First-principles data

With LAK, we obtain for Ni2GeSi (P21/m) ((001) in-plane biaxial strain of +2%) a calculated band gap of 0.0 eV.
With HSE06, we obtain for Li3AgCl4 (Pmn21) a calculated band gap of 5.2 eV.
Calculations on NiAu4Zn2 (I4/mmm) with HSE06 yield a calculated band gap of 0.0 eV.
With HSE06, we obtain for CdTe (Pmmn) a calculated band gap of 1.6 eV. As measured, CdTe (phase not stated) has a band gap of 1.44 eV (300 K, direct; zincblende and wurtzite not distinguished).
With HSE06, we obtain for Fr2TaOCl5 (I4mm) a calculated band gap of 4.1 eV.
Calculations on Gd2SiO5 (C2/c) with HSE06 yield a calculated band gap of 6.3 eV. Measurements on Gd2SiO5 (monoclinic, P21/c) find a band gap of 5.95 eV (single crystal).
With PBEsol, we obtain for CaZn2Si2 (I4/mmm) a calculated band gap of 0.0 eV.
Calculations on PTeS3 (P21/c) with HSE06 yield a calculated band gap of 1.8 eV.
Calculations on VNiGe (P21/m) with r2SCAN yield a calculated band gap of 0.0 eV.
Calculations on NiTa2Cl12 (P-1) (-3.6% uniaxial strain parallel to [100]) with HSE06 yield a calculated band gap of 3.6 eV.
Calculations on CoPdCu (P4/nmm) with r2SCAN yield a calculated band gap of 0.0 eV.
With r2SCAN, we obtain for W3MoAl (C2/m) a calculated band gap of 0.0 eV.
Calculations on BaV2O6 (C222) with DD-r²SCANH with spin-orbit coupling yield a calculated band gap of 5.6 eV.
Calculations on InGaN2 (R-3m) ((10-10) in-plane biaxial strain of +0.8%) with HSE06 yield a calculated band gap of 1.7 eV. In experiments on In0.5Ga0.5N (alloy, wurtzite, P63mc), the band gap is 1.75 eV (film, 295 K, optical absorption).
With HSE06, we obtain for RbK2NpS4 (P2/m) a calculated band gap of 1.6 eV.
Calculations on CsMgAgS2 (Cmme) with LDA (VWN) yield a calculated band gap of 2.2 eV.
With rVV10, we obtain for cubic GeTe (Fm-3m) (remark: doubtful) a calculated band gap of 0.6 eV. When GeTe (amorphous) is measured, the optical gap is 0.5 eV (300 K, photon energy where absorption coefficient is 100 cm-1, optical absorption).
With HSE06, we obtain for Zn2GeO4 (R-3) a calculated band gap of 4.0 eV. Experimentally, it has a band gap of 4.68 eV.
Calculations on HgCdGeSe4 (I-4) with HSE06 yield a calculated band gap of 1.6 eV.
With PBEsol, we obtain for the (010) surface of TiWO5 (Cm) (film thickness 3.8 Å) a calculated band gap of 2.6 eV.
Calculations on InGa5Bi6 (P3m1) (-3% biaxial strain in the (0001) plane, other dimensions held) with HSE06 yield a calculated band gap of 0.0 eV.
Calculations on CsNaS3 (Cmc21) with HSE06 yield a calculated band gap of 2.5 eV.
Calculations on Sn4GeTe4Se (R3m) with r²SCAN+rVV10 yield a calculated band gap of 0.3 eV.
Calculations on CuAgZnSnS4 (I-4) with M05-2X yield a calculated band gap of 3.7 eV. In the lab, CuAgZnSnS4 (I-4) shows a band gap of 1.57 eV (film, reflectance).